First-principles data

According to r²SCAN+rVV10, cadmium carbodiimide (CdCN₂) in P6₃/mmc has a formation energy of -0.04 eV per atom. According to LDA, ε-hafnium(II) hydride has a density of states within about 0.2 eV of the Fermi level of 0.182 states/eV per atom and a mean Fermi velocity of 4.842 10⁵ m/s. According to r²SCAN, Cs₂HgS₂ in I4/mmm has a density of 4.06 g/cm³ and a cohesive energy of 2.58 eV/atom. At the r²SCAN level, N₃TaTi in R3c shows a volume of 11.0 Å³ per atom. At the r²SCAN level, AlF₆In in R3̄ shows a density of 4.25 g/cm³, an energy above competing phases of 0 meV/atom and a cohesive energy of 4.75 eV/atom. According to LDA, Cu₆Ni in C2/m has a density of states within about 0.2 eV of the Fermi level of 0.426 states/eV per atom. At the r²SCAN+rVV10 level, Cs2RbCl3 in P-3m1 shows a density of 3.88 g/cm³, an energy above competing phases of 10 meV/atom and a cohesive energy of 3.37 eV/atom. At the r²SCAN level, B2 zirconium(III) nitride shows a volume of 11.3 Å³ per atom. As measured, ZrN (Fm-3m) has a volume of 11.99 Å³/atom (diffraction).